DFT results

Within r2SCAN meta-GGA, ZnGeAsP (#9) is found to have a refractive index n for polarisation along θ = 70° from z, φ = 0° from x of 3.409, a refractive index for light polarized along the b axis of 3.424 and a refractive index n for polarisation along θ = 20° from z, φ = 180° from x of 3.478. Electron carriers in In2SeS2 (#164) was studied in r2SCAN + spin-orbit coupling (remark: The undoped crystal's own electrons and holes change the coefficient by 10 μV/K or more up to 10¹⁸ per cm³ at 600 K and up to 10¹⁹ at 900 K, and the second set's often at heavier doping and lower temperature too. Those values hang on the gap, and on giving electrons and holes the same relaxation time. r2SCAN usually makes a gap too narrow. HSE06 gives these bands a gap of 1.02 eV), where its thermopower at 600 K for a doping level of 1e+18 cm⁻³ equals -491 μV K⁻¹, its thermopower at 600 K for a doping level of 1e+19 cm⁻³ equals -325 μV K⁻¹, its thermopower at 600 K for a doping level of 1e+20 cm⁻³ equals -146 μV K⁻¹ and its thermopower at 600 K for a doping level of 1e+21 cm⁻³ equals -44 μV K⁻¹. MnWPt10 (#12) was studied in r2SCAN meta-GGA (remark: not the ground state), where its magnetic moment equals 0.43 μB per atom. Cs2BaPb4 (#63) was studied in r2SCAN meta-GGA, where its ΔEf equals -0.46 eV per atom. Within r2SCAN meta-GGA, FeIr3 (#139) is found to have a worst-axis ρ0λ of 10.7 ×10⁻¹⁶ Ω m² and a spin polarization P of the electric current of 18 %. BaCuAlGe2 (#119) was studied in r2SCAN meta-GGA, where its 400–700 nm absorption cross section per volume of a sphere in water in the small-particle limit equals 13 μm²/μm³ and its 700–1350 nm absorption cross section per volume of a sphere in water in the small-particle limit equals 5.3 μm²/μm³. HfTe4 (#124) was studied in Boltzmann equation in r2SCAN+rVV10, where its fractional contribution of intermode tunnelling to κph at T = 300 K from the phonon Boltzmann equation in r2SCAN equals 2.00 % and its r2SCAN BTE mode-averaged phonon linewidth normalized by frequency at 300 K equals 1.10 %. Within r2SCAN meta-GGA, CuZn3InS5 (#1) (remark: signs depend on the cell's orientation) is found to have a piezoelectric tensor component e11 of 0.24 C/m2, a piezoelectric tensor component e12 of -0.18 C/m2, a piezoelectric tensor component e13 of -0.17 C/m2, a piezoelectric tensor component e14 of 0.00 C/m2, a piezoelectric tensor component e15 of 0.01 C/m2 and a piezoelectric tensor component e16 of 0.00 C/m2. Within HSE06 hybrid DFT, YTeI (#59) is found to have a calculated VBM–CBM gap of 2.04 eV. InGa4As5 (Cm) was studied in PBEsol+D3, where its calculated energy gap between occupied and unoccupied states equals 0.000 eV. Ca2MgZn2 (#65) was studied in r2SCAN meta-GGA, where its unscreened Drude ħω_p equals 5.06 eV, its lowest bare plasma energy over all polarisations equals 3.74 eV, its energy of the lowest-lying plasmon equals 10.79 eV, its −Re(ε)/Im(ε) at a wavelength of 633 nm equals 0.99, its solar energy absorption of an opaque layer equals 25 % and its visible light transmittance of a 10 nm film equals 42 %. Within r2SCAN meta-GGA, Sr3Pd6Sn2 (#229) (remark: metallic, and in good metals electrons carry most of the heat) is found to have a K/μ of 2.15, a vl of 3.72 km/s, a shear wave velocity of 1.99 km/s, an average sound speed v_avg of 2.22 km/s, a ΘD of 234 K and a minimum phonon thermal conductivity of 0.54 W m-1 K-1. Within r2SCAN+rVV10, Mg3Se2S (#9) is found to have an upper limit of the phonon spectrum of 388 cm^-1, a highest zone-center longitudinal optical phonon frequency of 388 cm^-1, a phonon band centre of 212 cm^-1, a ΘD from the first moment of the phonon DOS of 407 K, a largest phonon band gap of 45 cm^-1 and an energy of zero-point lattice vibrations of 39.4 meV atom⁻¹. Within r2SCAN meta-GGA, NaBa3O2 (P21/m) is found to have a volume per atom of 43.3 Å3/atom. Ti3AuZn2 (#123) was studied in r2SCAN meta-GGA, where its Ti-site μ_spin magnitude (incl. SOC) equals 0.78 μ_B. ordered CdSe0.25S0.75 (#215) (temperature: 300, grain: 50) was studied in r2SCAN meta-GGA, where its lattice thermal conductivity κL in the c direction at 300 K from the phonon BTE with the r2SCAN functional equals 8.83 W m-1 K-1 and its bulk-normalised phonon thermal conductivity κph/κph,bulk at grain size d = 50 nm and T = 300 K (r2SCAN) equals 32 %. Within r2SCAN meta-GGA, the (0001) facet of La9In3C2 (#164) (top layer La3In, then C) is found to have a directionally averaged tensile surface stress of 0.9 N/m. Neutral antisite Pd on the Ti sublattice (PdTi) in Ti6IrPd (#200) (32-atom supercell) was studied in rev-vdW-DF2, where its density of states N(E) averaged over approximately EF ± 0.4 eV equals 1.267 states/eV per atom. La2PdInO6 (#14) was studied in r2SCAN shifted to the HSE06 gap, where its long-wavelength index of refraction equals 2.38, its electronic dielectric constant equals 5.66, its 589 nm refractive index equals 2.86, its birefringence Δn at long wavelengths equals 0.100, its 589 nm birefringence equals 0.426 and its direct absorption onset at α = 1 μm⁻¹ equals 1.99 eV. Rb3AgF4 (#31) was studied in r2SCAN meta-GGA, where its volume per atom equals 20.6 Å3/atom. RbLiCoSe2 (#119) was studied in SevenNet-0 (machine-learned potential) (remark: not the ground state; without LO-TO splitting), where its maximum zone-center phonon frequency (no LO-TO splitting) equals 308 cm^-1. Within r2SCAN-L, Ta4Mo3W (P4/mmm) is found to have a density of states N(E) averaged over approximately EF ± 0.2 eV of 0.727 states/eV per atom. YSc3Hf2N6 (#12) was studied in HSE06 hybrid DFT, where its calculated VBM–CBM gap equals 0.00 eV. The (110) surface of Cs3AsS4 (I-43m) was studied in r2SCAN meta-GGA, where its surface ionization potential (IP) equals 3.73 eV. Within r2SCAN meta-GGA, FeNi6As (P4/mmm) is found to have a Fe 3d electron count per atom (filled states) of 6.5, a barycentre of the filled part of the Fe 3d band referenced to the Fermi energy of -3.94 eV, a Ni 3d electron count per atom (filled states) of 8.8, a barycentre of the filled part of the Ni 3d band referenced to the Fermi energy of -2.36 eV, an As 4s electron count per atom (filled states) of 1.7 and a barycentre of the filled part of the As 4s band referenced to the Fermi energy of -12.64 eV. The (1 1 -2) facet of Ni3ZnB2 (#12) (non-spin-polarized) was studied in r2SCAN meta-GGA, where its work function φ equals 4.87 eV. Sr3Co2TaO9 (#5) was studied in r2SCAN+U, where its C11 equals 268 GPa, its C12 equals 81.8 GPa, its C13 equals 80.8 GPa, its C22 equals 264 GPa, its C23 equals 83.3 GPa and its C33 equals 279 GPa. Ba8Rh3Au (#166) was studied in r2SCAN+rVV10, where its hull distance equals 23 meV atom⁻¹, its E_coh per atom equals 3.53 eV per atom, its crystal density equals 5.24 g/cm3 and its formation energy with SOC equals -0.264 eV per atom. Within r2SCAN+U, BaCo(PO4)F (#19) is found to have a volume per atom of 13.2 Å3/atom. In experiments on it, the volume is 13.10 Å³/atom (120 K, diffraction). Within r2SCAN meta-GGA, Ta2Cr3Mn (R-3m) is found to have a lowest zone-center optical phonon frequency (negative if imaginary) of 143.3 cm^-1. Within r2SCAN+U, double perovskite Ca2CoWO6 (T = 600 K) is found to have a cutoff frequency for 50% of the phonon heat transport in 100 nm grains of 78 cm^-1 and a cutoff frequency for 90% of the phonon heat transport in 100 nm grains of 316 cm^-1. Nb6MoPd (#65) was studied in r2SCAN-L (remark: doubtful: it includes the strain energy of another functional's geometry), where its ΔEf equals -0.11 eV per atom.